First-principles data

Crystal, Space group, Functional, Atomic volume [Å³/atom], lab value
Ga7NP6, "I-4m2, #119", DFT-r2SCAN, 18.8, -
C5H8N2O2, Pnma, r2SCAN+rVV10, 8.6, "volume = 9.17 Å³/atom (150 K, diffraction)"